Computed values

crystal	symmetry	case	functional	remark	result	lab value
monoclinic CsK5I6	C2/m, monoclinic	-	r2SCAN+rVV10 shifted to the HSE06 gap	-	refractive index at long wavelengths 1.72; electronic permittivity 2.96; refractive index at 589 nm 1.76; birefringence at long wavelengths 0.000; birefringence at 589 nm 0.000; Abbe number 27	-
cubic Ba2GaTaO6	Fm-3m, cubic	absolute temperature 300 K	r²SCAN	-	frequency below which heat is carried in 100 nm grains (50%) 120 cm-1; frequency below which heat is carried in 100 nm grains (90%) 340 cm-1	-
hexagonal RbZnF3	P63/mmc, hexagonal	-	HSE	-	theoretical band gap 6.74 eV	-
monoclinic KPaVO5	C2/c, monoclinic	-	r²SCAN	-	energy above hull 69 meV/atom; cohesive energy 6.32 eV/atom; density 5.05 g/cm³; formation energy with spin-orbit coupling -3.072 eV/atom	-
orthorhombic AgPoBr4	Cccm, orthorhombic	-	r2SCAN+rVV10	-	colour CIELAB (L*) 69; colour CIELAB (a*) 8; colour CIELAB (b*) 23; colour CIELAB (C*) 24	-
Sr2MgNpO6	P21/c	-	HSE	-	theoretical band gap 4.27 eV	-
La2Ir2Te	P63/mmc	-	r2SCAN+rVV10	-	electrons per atom (filled shells, Te 5s) 1.7; band centre from the Fermi level (filled shells, Te 5s) -11.22 eV; electrons per atom (filled shells, Te 5p) 4.6; band centre from the Fermi level (filled shells, Te 5p) -2.83 eV	-
monoclinic MoTe2	P21/m, monoclinic	holes	r2SCAN + SOC	The undoped crystal's own electrons and holes change the coefficient by 10 μV/K or more up to 10²⁰ per cm³ at 300 K, up to 10²¹ at 600 K and up to 10²¹ at 900 K, and the second set's often at heavier doping and lower temperature too. Those values, of which some even have their sign reversed, hang on the overlap, and on giving electrons and holes the same relaxation time. r2SCAN can close a real gap. HSE06 gives these bands no gap	Seebeck coefficient at 900 K (doping 1e+18 per cm³) -4 μV/K; Seebeck coefficient at 900 K (doping 1e+19 per cm³) -3 μV/K; Seebeck coefficient at 900 K (doping 1e+20 per cm³) 6 μV/K; Seebeck coefficient at 900 K (doping 1e+21 per cm³) 72 μV/K	-
orthorhombic Ba2ZnSnS5	Cmc21, orthorhombic	-	r2SCAN+rVV10	-	elastic constant (C44) 19.3 GPa; elastic constant (C55) 34.1 GPa; elastic constant (C66) 29.3 GPa	-
rhombohedral CaMg3(CO3)4	R32, rhombohedral	lithium replacing calcium	r2SCAN with HSE06 band edges	further charges may be stable	emission width at 300 K (electron capture at charge 0) 0.87 eV	-
tetragonal Ca4Sn2F	I4/mmm, tetragonal	-	r²SCAN	-	volume 27.5 Å³ per atom	-
trigonal BSe	P-3m1, trigonal	sheet, 3-layer stack	PET-MAD-S 1.6+D3(BJ) (machine-learned potential)	-	cleavage energy 0.37 J/m²	-
Lu6Ni2Ga	Immm	-	r²SCAN	-	theoretical band gap 0.00 eV	-
triclinic La6CrSn2S14	P1, triclinic	-	r²SCAN	-	shear modulus 27.7 GPa; Young's modulus 71.7 GPa; Poisson ratio 0.29; density 4.64 g/cm³; hydrostatic bulk modulus 57.7 GPa; universal anisotropy index 0.70	-
tetragonal IrPtZn2	P4/mmm, tetragonal	-	r²SCAN	-	theoretical band gap with spin-orbit coupling 0.00 eV	-
antifluorite K2O	-	-	r2SCAN+rVV10	-	volume 21.1 Å³ per atom	volume = 22.22 Å³/atom (diffraction)
monoclinic CuIn5S8	C2, monoclinic	absolute temperature 600 K	r²SCAN	-	lattice thermal conductivity (a) 2.0 W/(m K); lattice thermal conductivity (b) 2.5 W/(m K); lattice thermal conductivity (c) 2.0 W/(m K)	-
monoclinic Ba2Pt6ZnAs	C2/m, monoclinic	-	r²SCAN	-	colour CIELAB (L*) 77; colour CIELAB (a*) 0.00; colour CIELAB (b*) 0.00; colour CIELAB (C*) 0.00	-
trigonal Rb3ScV2O8	P-3m1, trigonal	-	r²SCAN	-	shear modulus 29.8 GPa; Young's modulus 76.0 GPa; Poisson ratio 0.28; density 3.83 g/cm³; hydrostatic bulk modulus 53.1 GPa; universal anisotropy index 2.2	-
non-crystalline Ga40O60	-	indium replacing gallium	HSE	this method missed its lab check; a learned potential made the glass	standard deviation over sites of the vertical level above valence band (charge -2 to -1) 0.15 eV	-
In2B3N4As	Imm2	-	HSE06+D3(BJ)	-	density of states within about 0.2 eV of the Fermi level 0.103 states/eV per atom	-
trigonal Li2GeF6	P-31m, trigonal	-	DFT-LDA	-	theoretical band gap 5.94 eV	-
orthorhombic ZnSiAsP	I212121, orthorhombic	holes	r2SCAN + SOC	-	Seebeck coefficient at 600 K (doping 1e+18 per cm³) 600 μV/K; Seebeck coefficient at 600 K (doping 1e+19 per cm³) 405 μV/K; Seebeck coefficient at 600 K (doping 1e+20 per cm³) 227 μV/K; Seebeck coefficient at 600 K (doping 1e+21 per cm³) 95 μV/K	-
gray tin (Sn)	-	electrons	r2SCAN + SOC	The undoped crystal's own electrons and holes change the coefficient by 10 μV/K or more up to 10¹⁹ per cm³ at 300 K, up to 10²⁰ at 600 K and up to 10²⁰ at 900 K, and the second set's often at heavier doping and lower temperature too. Those values hang on the overlap, and on giving electrons and holes the same relaxation time. r2SCAN can close a real gap. HSE06 gives these bands no gap	Seebeck coefficient at 300 K (doping 1e+18 per cm³) -68 μV/K; Seebeck coefficient at 300 K (doping 1e+19 per cm³) -72 μV/K; Seebeck coefficient at 300 K (doping 1e+20 per cm³) -63 μV/K; Seebeck coefficient at 300 K (doping 1e+21 per cm³) -21 μV/K	-
monoclinic Y4ZrSi	Cm, monoclinic	-	r²SCAN	-	density 4.57 g/cm³; energy above competing phases 107 meV/atom; cohesive energy 4.75 eV/atom; states at Fermi level 0.62 per eV per atom	-
tetragonal VSbO4	I41md, tetragonal	absolute temperature 300 K	r²SCAN	-	frequency below which heat is carried (50%) 89 cm-1; frequency below which heat is carried (90%) 210 cm-1	-
rhombohedral CdCN2	R-3m, rhombohedral	-	PBEsol0	-	theoretical band gap 4.33 eV	-
half-Heusler LiMgBi	-	-	PET-OMAD-S (machine-learned potential)	-	bulk modulus 31 GPa	-
orthorhombic BaTb2S4	Pnma, orthorhombic	zirconium replacing terbium, 4c site at fractional coordinates (0.08, 0.25, 0.9), growth optimized for forming this defect	r2SCAN+rVV10 with HSE06 band edges	further charges may be stable	formation energy with Fermi level in mid gap -0.65 eV	-
VNbCSn	P-6m2	(11-20) surface, 7.9 Å film	SevenNet-l3i5 (machine-learned potential)	-	surface energy 1.73 J/m²	-
C12H7CuF5N	P-1	-	r2SCAN + SOC	-	r2SCAN gap with the coupling 2.16 eV	-
monoclinic BaVS3	Cc, monoclinic	-	r²SCAN	-	mean field temperature 142 K; Curie Weiss temperature 141 K	-